Calculated properties

* Cd$_{2}$MnBr$_{6}$ in P$\bar{3}$1m: HSE06 theoretical band gap 3.9 eV
* AgCu$_{5}$ in Cmmm, (100) face, film thickness 10.9 Å: r2SCAN surface energy 1.5 J/m2
* NaCuIn$_{2}$Se$_{4}$ in Fmm2: r2SCAN lattice constant a 8.449 Å, lattice constant b 8.454 Å, lattice constant c 12.20 Å, density 4.817 g/cm³, mean distance to the nearest neighbour 2.521 Å
* TiPd$_{6}$In in P4/mmm: SCAN (remark: doubtful: it includes the strain energy of another functional's geometry) formation energy -0.6 eV/atom
* CaBiSe$_{2}$F in P4/nmm: r2SCAN shifted to the HSE06 gap + SOC direct absorption at 589 nm 62 per μm, efficiency of an ideal solar cell 0.5 μm thick by direct absorption 12.4 %
* Sc$_{6}$NiGa$_{5}$ in Cmmm: r2SCAN states at the Fermi level per eV per atom of its element (Sc 3d) 0.64, states at the Fermi level per eV per atom of its element (Ni 3d) 0.68, states at the Fermi level per eV per atom of its element (Ga 4s) 0.027, states at the Fermi level per eV per atom of its element (Ga 4p) 0.16
* NbRu$_{2}$Zn in Fm$\bar{3}$m: PBEsol+DMFT largest lasting moment of a d shell in the paramagnet 0.091 μB, largest instantaneous moment of a d shell 1.677 μB, mass enhancement of the quasiparticles 1.148
* BaAg$_{2}$Ge$_{2}$ in I4/mmm: HSE06 theoretical band gap 0.0 eV
* Cr$_{2}$Co$_{3}$Ir$_{3}$ in P$\bar{6}$m2: r2SCAN magnetisation 0.15 T, spin polarisation at Fermi level -46 %
* PuRu2Si2 in Fmmm, +2.4% biaxial strain in the (001) plane: r2SCAN (remark: not the ground state; doubtful: the cell isn't fully relaxed) volume 17 Å³/atom
* Y$_{3}$Fe$_{2}$Cd in P4/mmm, keeping the Y$_{3}$Fe$_{2}$Zn lattice: LDA magnetic moment 0.1 μB/atom
* GeS in P4/nmm: HSE06 + SOC undoped conductivity over relaxation time (600 K) 0.00024 ×10¹⁸ per Ω m s, undoped conductivity over relaxation time (900 K) 0.021 ×10¹⁸ per Ω m s
* rock-salt AgCl in Fm$\bar{3}$m, uniaxially strained by -0.8% along [111]: PBEsol (remark: without LO-TO splitting) highest zone-center phonon 118 cm-1 [experiment: unstrained AgCl (Fm-3m): highest zone-centre phonon 119 cm⁻¹ (25 K, far-infrared reflection)]
* BaTlO$_{6}$I in P312: HSE06+BSE binding energy of the lowest direct exciton 0.752 eV
* RbNaZrS$_{3}$ in C2/c: r2SCAN+rVV10 mean Bader basin volume (Rb) 28.9 Å³, mean Bader basin volume (Na) 9.5 Å³, mean Bader basin volume (Zr) 13.8 Å³, mean Bader basin volume (S) 36.3 Å³
* CaIn$_{2}$P$_{2}$ in P6$_{3}$/mmc, Si-on-P substitution (Si$_{\mathrm{P}}$): r2SCAN with HSE06 band edges transition level above valence band (0/-1) 0.01 eV, transition level below conduction band (0/-1) 1.11 eV
* Mg2ScWO6 in R3, R3 order with 100% unlike pairs: PBEsol theoretical band gap 0.0 eV
* GdGaO$_{3}$ in R$\bar{3}$c: HSE06 theoretical least direct gap 5.84 eV
* CdGePAs in C2, Al-on-Ge substitution (Al$_{\mathrm{Ge}}$), site fraction 1/10: r2SCAN (remark: doubtful) substitution energy -0.5 eV
* KLaSiTe$_{4}$ in P2$_{1}$: r2SCAN+rVV10 distance to the next valence band 0.10 eV
* LiHoO$_{2}$ in P2$_{1}$/c, electrons: HSE06 Seebeck coefficient at 900 K (doping 1e+18 per cm³) -538 μV/K, Seebeck coefficient at 900 K (doping 1e+19 per cm³) -341 μV/K, Seebeck coefficient at 900 K (doping 1e+20 per cm³) -159 μV/K
* Mg2IrAg2 in I4/mmm: PBEsol + SOC electron phonon coupling lambda 0.22, three lowest branches share of lambda 49 %, superconducting temperature 0.00 K, superconducting temperature anisotropic 0.00 K, Sommerfeld coefficient with phonon enhancement 4.3 mJ/(K² mol of formula units), states of both spins at Fermi level 0.30 per eV per atom
* Ba$_{2}$SrRhO$_{6}$ in Fm$\bar{3}$m: r2SCAN Curie Weiss temperature -197 K
* Ba$_{6}$Pb$_{2}$NF in Fm$\bar{3}$m: r2SCAN+rVV10 formation energy -1.3 eV/atom